DFT results

Formula & Space group & System & Theory & Remark & Result & measured \\
\hline
triclinic C$_{4}$H$_{10}$K$_{2}$O$_{12}$P$_{4}$Zn$_{2}$ & P$\bar{1}$ & - & r²SCAN+rVV10 & - & electrons per atom (filled shells, K 3p) 6.0; band centre from the valence band top (filled shells, K 3p) -10.88 eV; electrons per atom (filled shells, Zn 3d) 9.9; band centre from the valence band top (filled shells, Zn 3d) -3.73 eV; electrons per atom (filled shells, H 1s) 0.6; band centre from the valence band top (filled shells, H 1s) -4.91 eV & - \\
hexagonal AsMn$_{2}$Sb & P$\bar{6}$m2 & - & r²SCAN & - & electrons per atom (filled shells, As 4s) 1.8; band centre from the Fermi level (filled shells, As 4s) -11.37 eV; electrons per atom (filled shells, As 4p) 4.0; band centre from the Fermi level (filled shells, As 4p) -3.46 eV & - \\
orthorhombic AsLi$_{2}$NaO$_{4}$ & Pmn2$_{1}$ & hole transport & HSE06 + SOC & The holes are so heavy that they may hop rather than move in bands, which the calculation assumes & Seebeck coefficient at 300 K (doping 1e+18 per cm³) 732 μV/K; Seebeck coefficient at 300 K (doping 1e+19 per cm³) 534 μV/K; Seebeck coefficient at 300 K (doping 1e+20 per cm³) 341 μV/K; Seebeck coefficient at 300 K (doping 1e+21 per cm³) 172 μV/K & - \\
trigonal Cl$_{6}$KPuTl & P$\bar{3}$1c & - & r²SCAN+rVV10 & - & energy above hull 39 meV/atom; cohesive energy 3.63 eV/atom; density 3.92 g/cm³; formation energy with spin-orbit coupling -1.969 eV/atom & - \\
tetragonal CaP$_{2}$Pd$_{4}$ & P4$_{2}$/mnm & - & r²SCAN & - & field gradient Vzz (Ca) -1.91 ×10²¹ V/m²; field gradient's asymmetry (Ca) 0.62; quadrupole coupling size (Ca) 1.88 MHz; highest NQR line (Ca) 0.387 MHz; field gradient Vzz (P) -1.49 ×10²¹ V/m²; field gradient's asymmetry (P) 0.62 & - \\
hexagonal Hf$_{6}$MoSb$_{2}$ & P$\bar{6}$2m & - & r²SCAN & - & unscreened plasma energy of free electrons 2.40 eV; least unscreened plasma energy over polarisations 1.78 eV; lowest plasmon 18.29 eV; sunlight absorbed by an opaque piece 43 %; daylight through a 10 nm film 22 %; width of hyperbolic range 0.00 eV & - \\
P-4m2 InGaP2(100) [zincblende (110)] on Fm-3m PbS(100) & - & - & r²SCAN+rVV10 & - & work of separation 0.46 J/m²; shortest distance across 2.74 Å; interface dipole 0.93 eV & - \\
cubic Cd$_{3}$Se$_{4}$Zn & P$\bar{4}$3m & - & r²SCAN+rVV10 and r²SCAN & - & mean longitudinal polar phonon 26 meV & - \\
MoCo5 & Cmmm & -3% biaxial strain in the (100) plane & PBEsol & - & volume 10.5 Å³/atom & - \\
monoclinic GeS$_{2}$Se$_{2}$Sn & Cm & atomically thin sheet, 1-layer-thick film & rev-vdW-DF2 & - & formation energy -0.22 eV/atom & - \\
Ta6W5Fe & Immm & - & r²SCAN & - & formation energy -0.07 eV/atom & - \\
hexagonal Ga$_{6}$Ir$_{4}$Sr & P$\bar{6}$m2 & - & r²SCAN & - & volume 16.8 Å³/atom & - \\
rhombohedral Bi$_{2}$CaHfO$_{6}$ & R3 & biaxial ε$_{∥}$ = -1.2%, (0001) plane & HSE06 & - & lowest optical phonon at the zone centre (negative if imaginary) 76.28 cm⁻¹ & - \\
P63/mmc MoSe2(0001) on P-4m2 CdZnTe2(100) [zincblende (110)] & - & - & r²SCAN+rVV10 with HSE06 band edges & - & valence offset (film less substrate) -0.0312 eV; conduction offset (film less substrate) -0.159 eV & - \\
triclinic Li$_{2}$O$_{7}$W$_{2}$ & P$\bar{1}$ & - & HSE06 & - & static dielectric constant 9.3 & static permittivity 12.2 (polycrystal, 94.1% dense, microwave measurement at 9.8 GHz) \\
monoclinic As$_{4}$Ce$_{2}$PuSr & P2/m & - & HSE06 & - & calculated gap of one spin 0.68 eV & - \\
monoclinic C$_{6}$H$_{9}$ClINO & P2$_{1}$/c & - & r²SCAN+rVV10 & - & calculated band gap 3.82 eV & - \\
orthorhombic As$_{2}$Cr & Pnnm & - & HSE06 & not the ground state; doubtful: the cell isn't fully relaxed & calculated band gap 0.00 eV & - \\
monoclinic AgBr$_{2}$I & C2/m & - & r²SCAN+rVV10 & - & electron density of states mass 0.74 m_e; effective density of conduction states at 300 K 1.6e+19 per cm³; distance to the next conduction band 3.29 eV; hole mass 0.96 m_e; hole density of states mass 2.5 m_e; effective density of valence states at 300 K 9.7e+19 per cm³ & - \\
tetragonal BaCa$_{2}$MgPt & P4/mmm & - & r²SCAN & - & field gradient Vzz (Mg) -3.40 ×10²¹ V/m²; field gradient's asymmetry (Mg) 0.00 & - \\
layered hexagonal MgMoN$_{2}$ & - & Li incorporated on the Mg sublattice & r²SCAN with HSE06 band edges & Its formation energy is below zero at every Fermi level, so either the crystal takes up this defect in bulk, or a competing phase that would limit it isn't listed & transition level above valence band (0/-1) 0.03 eV; transition level below conduction band (0/-1) 1.22 eV & - \\
monoclinic SbSn$_{2}$Te$_{3}$Y$_{6}$ & C2/m & - & r²SCAN+rVV10 & - & interband ε2 (3 eV) 9.1; interband ε2 (5 eV) 8.9 & - \\
Cr2O3F & Imma & - & r²SCAN+U & - & magnetisation 0.97 T; spin polarisation at Fermi level 100 % & - \\
orthorhombic PbSi$_{7}$ & Cmm2 & - & HSE06 & doubtful: it includes the strain energy of another functional's geometry & formation energy 0.25 eV/atom & - \\
monoclinic Se$_{9}$V$_{2}$ & C2/c & - & r²SCAN+rVV10 & - & shear modulus 8.3 GPa; Young's modulus 21.9 GPa; Poisson ratio 0.32; density 4.98 g/cm³; hydrostatic bulk modulus 17.6 GPa; universal anisotropy index 8.2 & - \\
Na2RhNpSe4 & P2/m & - & r²SCAN & - & hole mass (at 8° from the normal to the bc plane) 1.6 m_e; hole mass (along b) 6.2 m_e; hole mass (at 8° from c) 6.3 m_e & - \\
monoclinic Co$_{2}$O$_{10}$P$_{3}$ & P2$_{1}$/m & - & r²SCAN+U & - & nearest neighbours (P–O) 1.48 Å; nearest neighbours (Co–O) 1.96 Å & - \\
cubic MoRu$_{12}$ & Im$\bar{3}$ & (001) biaxial strain, ε$_{∥}$ = +1.5%, ε$_{⊥}$ = 0 & PET-OMat-S (machine-learned potential) & - & energy relative to the unstrained cell 12.34 meV/atom; mean in-plane stress, positive in tension 8.715 GPa & - \\
rhombohedral HfS$_{2}$ & R$\bar{3}$m & Al incorporated on the Hf sublattice, at the defect's most favorable μ limit & r²SCAN+rVV10 with HSE06 band edges & - & formation energy with Fermi level in mid gap 0.92 eV & - \\
hexagonal CuMg$_{3}$PdY$_{3}$Zn & P$\bar{6}$ & - & r²SCAN & - & superconducting temperature at other mu star (0.10) 0.91 K; superconducting temperature at other mu star (0.16) 0.19 K & - \\
monoclinic CdMg$_{4}$O$_{6}$Zn & Pm & - & PBEsol & - & transverse speed of sound in a polycrystal 2.866 km/s; elastic Debye temperature 387.3 K & - \\
orthorhombic Hg$_{2}$O$_{3}$Zn & Cmc2$_{1}$ & - & r²SCAN & - & volume 15.4 Å³/atom & - \\